According to DFT (PBEsol), Na2HgO2 [I4/mmm] (-4.5% biaxial strain in the (001) plane) has a lattice constant a of 3.255 Å, a cell length c of 13.49 Å, a volumetric mass density of 6.473 g/cm3, a ⟨d_NN⟩ of 2.121 Å and a strain perpendicular to the (001) plane of 1.384 %. As measured, unstrained Na2HgO2 (I4/mmm) has a = 3.42 Å.
According to DFT (PBEsol), KF [#225] has a lattice constant a of 5.309 Å, a volumetric mass density of 2.578 g/cm3, a ⟨d_NN⟩ of 2.655 Å and an average bond length from K to its 6 closest atoms of 2.655 Å. Experimentally, it has a = 5.35 Å (single crystal) and a density of 2.5 g/cm³ (NaCl structure).
According to r2SCAN meta-GGA, a sheet of V2MoO8 (-0.5% uniaxial strain along a shortest lattice vector) has a lattice constant a of 3.591 Å, a b lattice parameter of 18.59 Å, a ⟨d_NN⟩ of 1.708 Å, a thickness d from the bottommost to the topmost atom of 4.255 Å, a shortest O–neighbor distance in the first coordination shell of 1.561 Å and a longest O bond length in the first coordination shell of 1.982 Å.
At the DFT (PBEsol) level, HfZrN2 [#187] shows a lattice constant a of 3.145 Å, a cell length c of 5.416 Å, a volumetric mass density of 10.66 g/cm3 and a ⟨d_NN⟩ of 2.260 Å.
At the DFT (PBEsol) level, CdZn3O4 [#38] shows a lattice constant a of 3.296 Å, a b lattice parameter of 7.843 Å, a cell length c of 8.258 Å, a volumetric mass density of 5.796 g/cm3, a ⟨d_NN⟩ of 1.977 Å and an average bond length from O to its 4 closest atoms of 2.028 Å.
According to DFT (PBEsol), TaGa3 [#139] has a lattice constant a of 3.776 Å, a cell length c of 8.634 Å, a volumetric mass density of 10.52 g/cm3, a ⟨d_NN⟩ of 2.670 Å, a shortest Ta–neighbor distance in the first coordination shell of 2.670 Å and a longest Ta bond length in the first coordination shell of 2.868 Å. Measurements on TaGa3 (I4/mmm) find a = 3.79, c = 8.94 Å (diffraction).
At the DFT (PBEsol) level, InTe [Fm-3m] (-2% biaxial strain in the (111) plane) shows a lattice constant a of 6.124 Å, a volumetric mass density of 7.020 g/cm3, a ⟨d_NN⟩ of 3.062 Å, a shortest In–neighbor distance in the first coordination shell of 3.062 Å, a longest In bond length in the first coordination shell of 3.062 Å and a strain perpendicular to the (111) plane of 2.246 %. As measured, InTe (NaCl type, Fm-3m) has a = 6.16 Å (made at high pressure and temperature). As measured, unstrained InTe (I4/mcm) has a density of 6.29 g/cm³ (298 K).
According to DFT (PBEsol), cubic KTaO3 (under 6 GPa) has a lattice constant a of 3.954 Å, a volumetric mass density of 7.203 g/cm3, a ⟨d_NN⟩ of 2.141 Å, a shortest O–neighbor distance in the first coordination shell of 1.977 Å, a longest O bond length in the first coordination shell of 1.977 Å and a volumetric change of -2.727 %. When KTaO3 (cubic perovskite, Pm-3m) at ambient pressure is measured, a = 3.99 Å (298 K) and the density is 7.022 g/cm³ (calculated from crystal structure).
At the DFT (PBE) level, hexagonal CsMgCl3 [#194] ((0001) plane strained biaxially by +1%) shows a lattice constant a of 7.522 Å, a cell length c of 6.250 Å, a volumetric mass density of 2.859 g/cm3, a ⟨d_NN⟩ of 2.769 Å, a shortest Cs–neighbor distance in the first coordination shell of 3.766 Å and a longest Cs bond length in the first coordination shell of 3.919 Å. In the lab, unstrained CsMgCl3 (P63/mmc) shows a = 7.269, c = 6.187 Å. In the lab, unstrained CsMgCl3 (hexagonal, CsNiCl3 type, P63/mmc) shows a density of 3.07 g/cm³ (single crystal, directly measured density).
At the DFT (PBEsol) level, In substituting for Cd (next to 1 S and 3 Se) in HgCd2S2Se [P3m1] (1 in 8) shows a lattice constant a of 4.209 Å, a cell length c of 10.31 Å, an average nearest-neighbor distance at the 4-coordinate dopant site of 2.586 Å and a volumetric strain based on volume per atom of 1.342 %.
According to DFT (PBEsol), alpha-NiS [P63/mmc] (-0.8% uniaxial strain along [1-100]) has a lattice constant a of 3.390 Å, a cell length c of 5.081 Å, a volumetric mass density of 5.921 g/cm3, a ⟨d_NN⟩ of 2.329 Å, a shortest Ni–neighbor distance in the first coordination shell of 2.329 Å and a longest Ni bond length in the first coordination shell of 2.540 Å. In experiments on unstrained NiS (NiAs type, P63/mmc), the density is 5.5 g/cm³. In experiments on unstrained NiS (high-temperature form, NiAs type, P63/mmc), a = 3.44 Å.
According to r2SCAN meta-GGA, TaRuN [P4/nmm] has a lattice constant a of 3.006 Å, a cell length c of 7.930 Å, a volumetric mass density of 13.72 g/cm3 and a ⟨d_NN⟩ of 2.133 Å.
At the DFT (PBEsol) level, Ti4CN3 [P4/mmm] shows a lattice constant a of 2.987 Å, a cell length c of 8.458 Å, a volumetric mass density of 5.402 g/cm3 and a ⟨d_NN⟩ of 2.103 Å.
At the DFT (PBEsol) level, InAlP2 [#156] shows a lattice constant a of 4.001 Å and a cell length c of 6.579 Å.
At the DFT (PBEsol) level, wurtzite CuCl [#186] shows a lattice constant a of 3.719 Å, a cell length c of 6.193 Å, a volumetric mass density of 4.431 g/cm3 and a ⟨d_NN⟩ of 2.275 Å. In the lab, it shows a = 3.91, c = 6.42 Å (high-temperature form, above 412 C). In the lab, CuCl (F-43m) shows a density of 4139 kg/m³.
According to DFT (PBEsol), TiAl3-type NbGa3 has a lattice constant a of 3.772 Å, a cell length c of 8.672 Å, a volumetric mass density of 8.129 g/cm3 and a ⟨d_NN⟩ of 2.667 Å. When it is measured, a = 3.803 Å.